NbTaAsP in Imm2, orthorhombic by PBEsol => a 3.358 angstrom, length of lattice vector b 3.388 angstrom, length of lattice vector c 11.46 angstrom, theoretical density 9.674 g cm⁻³, average nearest-neighbor distance 2.539 angstrom, minimum nearest-neighbour distance 2.510 angstrom
V2TaKO8 in R-3, rhombohedral, spin polarization neglected by r2SCAN => computed smallest direct band-gap energy Eg,dir 3.58 eV
KCaInSb2 in Cmme by r2SCAN+rVV10 => enthalpy of formation -0.63 eV/atom
ZnCdBeTe3 in P3m1, trigonal by GW (G0W0 from PBE) => computed bandgap energy 2.12 eV
aluminum arsenide (AlAs) by PBE => volume per atom 23.7 Å³ per atom [experiment: volume = 22.67 Å³/atom (diffraction)]
InBaLiP2 in C2/c, monoclinic by PBE => theoretical density 4.23 g cm⁻³, crystal binding energy relative to isolated atoms 3.33 eV/atom
GaAs:Cd ([Cd] = 10^20.7 cm⁻³, growth temperature 1000 °C, anion share 0) by r2SCAN => log10 of the p-type carrier density in 1/cm³ 20.55, acceptor level EA 0.0278 eV, solute supersaturation Δμ 0.786 eV
Zn3Rb2Te4 in Ibam, orthorhombic by r2SCAN+rVV10 => magnetization M 0.00 Bohr magnetons per atom
vacancy-ordered double perovskite Rb2SnCl6 in Fm-3m by rSCAN (remark: doubtful: it includes the strain energy of another functional's geometry) => enthalpy of formation -1.74 eV/atom [experiment: formation enthalpy = -1529 kJ/mol (single crystal, 298 K)]
C54-titanium disilicide, uniaxial [010] strain of -1.5% by WC => density of states N(E) averaged over approximately EF ± 0.2 eV 0.362 states/eV per atom
RhNi3Th4 in P21/m, monoclinic by r2SCAN => volume per atom 21.8 Å³ per atom
InAg2Hf in Fm-3m, cubic by LDA => enthalpy of formation -0.13 eV/atom
Ti3Al in P63/mmc by PET-OMAD-S (machine-learned potential) (remark: without LO-TO splitting) => ω_max(Γ) 312 1/cm
cubic perovskite potassium tantalate, -2.4% (001) biaxial strain by PBEsol => E_strained − E_unstrained 25.85 meV per atom, mean biaxial stress (tension positive) -14.03 GPa
magnesium oxide (MgO) by LDA (remark: without LO-TO splitting) => ω_max(Γ) 409 1/cm [experiment: highest zone-centre phonon = 401 cm⁻¹ (rocksalt, powder, IR absorption)]
IBr in Cmcm by r2SCAN => ion-clamped dielectric constant 5.93
Cd2SCl2 in I-4m2 by r2SCAN+D4 => volume per atom 26.9 Å³ per atom
ordered BaTe0.5S0.5 in P4/mmm, tetragonal by r2SCAN+D3(BJ) => mixing energy relative to BaS and BaTe in the Fm-3m structure 93.89 meV per atom
Li3P2 in R-3m, rhombohedral by PBEsol => volume per atom 14.7 Å³ per atom
ZnCu2Zr in Fm-3m, cubic by PBEsol => incompressibility 138 GPa
NbI2Cl3 in Pmn21, orthorhombic by r2SCAN+rVV10 => volume per atom 35.0 Å³ per atom
AlSc3Cl3 in Pm-3m, cubic by r2SCAN => line resistivity at 8 nm linewidth and 300 K (square cross-section, r2SCAN) 71.3 micro-ohm cm
ordered ZnTe0.2Se0.8 in I-4m2, tetragonal by r2SCAN => theoretical density 5.37 g cm⁻³, decomposition energy ΔEd (compound minus competing phases) 15 meV per atom, crystal binding energy relative to isolated atoms 2.75 eV/atom
Fe2Rb7F11 in I4/mmm, tetragonal by r2SCAN+U => computed smallest direct band-gap energy Eg,dir 2.77 eV
Cu3Mn2Si in P63/mmc, hexagonal by r2SCAN => maximum local magnetic moment 4.00 Bohr magnetons, saturation magnetization 0.00 T, Fermi-level spin polarization magnitude 0.0 %, ferromagnetic stabilization energy relative to the lowest competing magnetic order -117 meV per magnetic atom
PtPd2HgS4 in P21/c, monoclinic by r2SCAN => theoretical density 7.69 g cm⁻³, decomposition energy ΔEd (compound minus competing phases) 11 meV per atom, crystal binding energy relative to isolated atoms 3.69 eV/atom
Rh2NdSi2 in I4/mmm, tetragonal by PBE => theoretical density 7.86 g cm⁻³, decomposition energy ΔEd (compound minus competing phases) -80 meV per atom, N(EF) 0.52 per eV per atom
As2Te3O11 in P-1, triclinic by G0W0 from r2SCAN (with r2SCAN's spin-orbit coupling added) => computed smallest direct gap from G0W0 with spin-orbit coupling 5.44 eV, computed ΔEg (direct minus fundamental, SOC-corrected G0W0) 0.02 eV
Al8LaBa in Cmmm, orthorhombic by PET-OMAD-S (machine-learned potential) => enthalpy of formation -0.23 eV/atom
full-Heusler FeCo2Ge by r2SCAN => enthalpy of formation -0.21 eV/atom [experiment: formation enthalpy = -46.39 kJ/mol, or -0.1202 eV/atom (powder, 298 K, high-temperature direct synthesis calorimetry)]
hexagonal zinc sulfide, at a pressure of 4 GPa by HSE06 => computed bandgap energy 3.78 eV [experiment: ZnS (2H, P63mc) at ambient pressure: band gap = 3.91 eV (2 K, gap at Gamma)]
CsNbB2O6 in Cm by r2SCAN => static k value 9.9